formula & space group & system & theory & remark & theoretical electronic band gap [eV] & lab value \\
\hline
CsRbBa₂Sb₂ & Pmn2₁ & - & r²SCAN+rVV10 & - & 1.64 & - \\
NaLiO & F-43m & - & DFT (r2SCAN) & - & 3.79 & - \\
SmCuZnGe₂ & P4/nmm & - & DFT (r2SCAN) & 4f levels left out & 0.00 & - \\
SnSi₃ & R3m & - & DFT (LDA) & doubtful: the gap is so narrow that the bands may be crossed or inverted & 0.04 & - \\
hexagonal CsCdCl3 & P63/mmc & - & hybrid DFT (HSE06) & - & 4.01 & optical gap 4.75 eV (optical absorption) \\
Li2CuO2 & C2/m & - & DFT (r2SCAN) & - & 1.30 & - \\
C15 Laves phase BaPd2 & Fd-3m & +2.4% biaxial strain in the (001) plane & DFT (LDA) & - & 0.00 & - \\
BiIO₆ & R3 & - & r²SCAN+rVV10 & - & 1.58 & - \\
NaBaCoH6 & P4/nmm & - & hybrid DFT (HSE06) & - & 4.03 & - \\
Ba₃Er₂O₆ & C2/m & - & hybrid DFT (HSE06) & 4f levels left out & 4.24 & - \\
ε-Ti₂N & P4₂/mnm & +0.8% [110] uniaxial strain & DFT (PBE) & - & 0.00 & - \\
BeZnS2 & P3m1 & - & HSE06@PBE & - & 4.23 & - \\
Zn₂Hf₃Ta₂O₁₃ & P1 & - & hybrid DFT (HSE06) & - & 5.01 & - \\
SnSi₃C₄ & P-43m & +0.5% [111] uniaxial strain & GW (G0W0 from PBE) & - & 2.43 & - \\
altaite (PbTe) & - & - & DFT (r2SCAN) & - & 1.09 & band gap 0.19 eV (rock salt, 4 K, earlier experiment) \\
CsS & P-62m & - & hybrid DFT (HSE06) & - & 2.60 & - \\
Ir₃Se₂Br₅ & P-1 & - & r²SCAN+D4 & - & 1.22 & - \\
Rh₃Pb₂Bi & P-62m & - & DFT (r2SCAN) & - & 0.00 & - \\
SrPdN & P4/mmm & - & r²SCAN+rVV10 & - & 0.00 & - \\
LuYTa₂O₈ & C2 & - & hybrid DFT (HSE06) & - & 5.71 & - \\
rock-salt BaSe & Fm-3m & at 4 GPa & GW (G0W0 from PBEsol) & - & 2.85 & BaSe (Fm-3m) at ambient pressure: band gap 3.7 eV \\
K2NiF6 & Fm-3m & - & hybrid DFT (HSE06) & - & 4.57 & - \\
antifluorite Mg₂Si & - & - & DFT (PBEsol) & doubtful: the gap is so narrow that the bands may be crossed or inverted & 0.11 & band gap 0.77 eV (extrapolated to 0 K) \\
CeBr₂Cl₂ & P2/c & - & hybrid DFT (HSE06) & - & 2.18 & - \\
TaMoW2 & P4/mmm & - & DFT (r2SCAN) & - & 0.00 & - \\
InAlP2 & P-4m2 & on the lattice of GaAlP2 & HSE06@PBE & - & 2.06 & Al0.5In0.5P (alloy, F-43m): smallest direct gap 2.61 eV (film, 6e+17 carriers per cm³, p-type cladding layer in laser structure, photoreflectance) \\
BaSrTh₂N₄ & P-6m2 & - & DD-RSH-CAM with spin-orbit coupling & - & 1.56 & - \\
NbMoSe₄ & - & atomically thin sheet, biaxial in-plane strain ε = +0.8% & LDA (VWN) & - & 0.00 & - \\
PbCdIn₂Te₄ & R3m & - & hybrid DFT (HSE06) & - & 0.00 & - \\
MgBe4S5 & Cmc21 & - & hybrid DFT (HSE06) & - & 4.94 & - \\
CsCuCd₂Se₃ & P4₂/mmc & - & hybrid DFT (HSE06) & - & 0.82 & - \\
galena (PbS) & Fm-3m & +3.6% biaxial strain in the (001) plane & GW (G0W0 from PBE) & - & 0.91 & unstrained PbS (Fm-3m): band gap 0.4 eV (bulk) \\